The electron affinity of the cerium atom is 58 kJ/mol.

The electron affinity of tin is 107 kJ/mol.